Computed values

According to GFN1-xTB (tight binding), Nb in Im-3m (at 2 GPa) has a cell volume per atom of 18.7 Å³ per atom. As measured, Nb (Im-3m) at ambient pressure has a volume of 17.98 Å³/atom (diffraction).
At the DFT-PBE level, rock-salt lanthanum monoselenide shows a cell volume per atom of 28.5 Å³ per atom. Experiment gives it a volume of 27.60 Å³/atom (diffraction).
At the DFT-PBEsol level, NbSiAs in P4/nmm ((001)-plane biaxial strain: -3.6%) shows a cell volume per atom of 15.0 Å³ per atom. Experiment gives unstrained NbSiAs (P4/nmm) a volume of 16.04 Å³/atom (diffraction).
According to DFT-HSE06, Zn2MgN2 in P-3m1 has a cell volume per atom of 10.9 Å³ per atom.
At the r²SCAN+U+rVV10 level, WMn2Br7 in C2/m shows a cell volume per atom of 29.7 Å³ per atom.
According to r²SCAN+rVV10, InCsBr4 in I-4 has a cell volume per atom of 36.1 Å³ per atom.
At the PET-MAD-S 1.6 (machine-learned potential) level, B1 barium selenide (-1.5% [110] uniaxial strain) shows a cell volume per atom of 36.3 Å³ per atom. Measurements on unstrained BaSe (Fm-3m) find a volume of 35.94 Å³/atom (diffraction).
At the r²SCAN+D4 level, GaHCl2 in C2/c shows a cell volume per atom of 22.3 Å³ per atom. As measured, GaHCl2 (C2/c) has a volume of 22.85 Å³/atom (143 K, diffraction).